According to PBEsol, monoclinic Al5Cu2AgCo2 in No. 8 (remark: doubtful: the average over energy may be far from the value at the Fermi level itself, and can even change the other way) has a density of states within about 0.4 eV of the Fermi energy of 0.403 states/eV per atom.
At the r2SCAN+rVV10 level, amorphous Hf0.87Sc0.08Si0.05O1.96 (remark: a learned potential made the glass) shows a material density of 8.807 g/cm^3, an elastic modulus of 142.396 GPa, a cation coordination number (mean) of 6.289, an average nearest-neighbor bond length of 2.093 Å and a formation energy relative to the pure elements of -3.683 eV/atom.
At the r2SCAN level, hexagonal Ga2Th in No. 191 shows a spectral width of the hyperbolic regime of 0.00 eV and a ⟨ε2^inter⟩ (800–2500 nm) of 37.
According to r2SCAN, hexagonal PdNdAs in No. 194 has a stiffness coefficient c11 of 193 GPa, a stiffness coefficient c12 of 99.7 GPa, a stiffness coefficient c13 of 64.9 GPa, a stiffness coefficient c33 of 131 GPa and a stiffness coefficient c44 of 38.7 GPa.
At the r2SCAN shifted to the HSE06 gap level, orthorhombic Dy2EuS4 in No. 62 (remark: 4f levels left out) shows a calculated optical absorption onset relative to Eg of 0.00 eV, a lowest photon energy with direct absorption coefficient α_dir ≥ 10 μm⁻¹ of 2.57 eV, a direct-transition absorption coefficient α(589 nm) of 7.5 per μm and an ideal solar conversion efficiency of a 0.5 micron thick PV cell without phonon-assisted absorption of 30.0 %.
At the r2SCAN+rVV10 level, monoclinic ThCaRb2Te4 in No. 10 shows an energy above the convex hull of 0.0 meV per atom, a cohesive energy of the solid of 4.11 eV/atom, a D_calc of 5.10 g/cm^3 and a heat of formation with spin-orbit effects included of -1.573 eV/atom.
According to r2SCAN+rVV10, the 121Sb Mössbauer spectrum of La8Ge3Sb3 in C2 has a ⟨δ⟩ relative to InSb of 1.22 mm/s.
At the r2SCAN level, monoclinic AgLi5S3 in No. 15 shows a ΔEf of -1.3 eV/atom.
According to r2SCAN+U, monoclinic VNiO4 in No. 8 has a Ni 3d PDOS per atom integrated over occupied states of 8.0, a centroid of the occupied Ni 3d PDOS (E_VBM = 0) of -3.47 eV, a V 3d PDOS per atom integrated over occupied states of 2.8, a centroid of the occupied V 3d PDOS (E_VBM = 0) of -3.86 eV, an O 2p PDOS per atom integrated over occupied states of 4.8 and a centroid of the occupied O 2p PDOS (E_VBM = 0) of -3.12 eV.
Measurements on WCr2O6 (P42/mnm) find a volume of 10.35 Å³/atom (diffraction). At the HSE06 level, inverse trirutile WCr2O6 shows an average volume per atom of 10 Å3/atom.
At the r2SCAN+rVV10 level, monoclinic SnCu2I4 in No. 12 shows an energy above the convex hull of 59 meV per atom, a cohesive energy of the solid of 2.78 eV/atom, a D_calc of 5.34 g/cm^3 and a heat of formation with spin-orbit effects included of -0.259 eV/atom.
According to r2SCAN, KZrSnF7 in Pmna has a Sn 5p PDOS per atom integrated over occupied states of 0.9, a centroid of the occupied Sn 5p PDOS (E_VBM = 0) of -3.62 eV, a F 2p PDOS per atom integrated over occupied states of 5.6 and a centroid of the occupied F 2p PDOS (E_VBM = 0) of -4.13 eV.
At the r2SCAN level, orthorhombic iron thiosilicate in No. 62 shows a ΔE to next VB (same spin) of 0.00 eV.
At the r2SCAN+rVV10 with dielectric-dependent hybrid r2SCAN band edges level, the tetragonal InGaSb2(112) [zincblende (110)]/cubic CdSe(110) heterojunction, lattice match 2 (remark: not checked against measurements) shows a band offset VBM(InGaSb2) − VBM(CdSe) of 1.73 eV and a band offset CBM(InGaSb2) − CBM(CdSe) of 0.03 eV.
At the r2SCAN level, orthorhombic AlFe4Ge in No. 26 shows a magnetisation μ0M of 1.53 T and a spin polarization at EF of -30 %.
At the r2SCAN level, monoclinic Ti3Bi3LaO12 in No. 7 shows an energy above the convex hull of 0.0 meV per atom, a cohesive energy of the solid of 5.75 eV/atom, a D_calc of 7.50 g/cm^3 and a heat of formation with spin-orbit effects included of -2.570 eV/atom.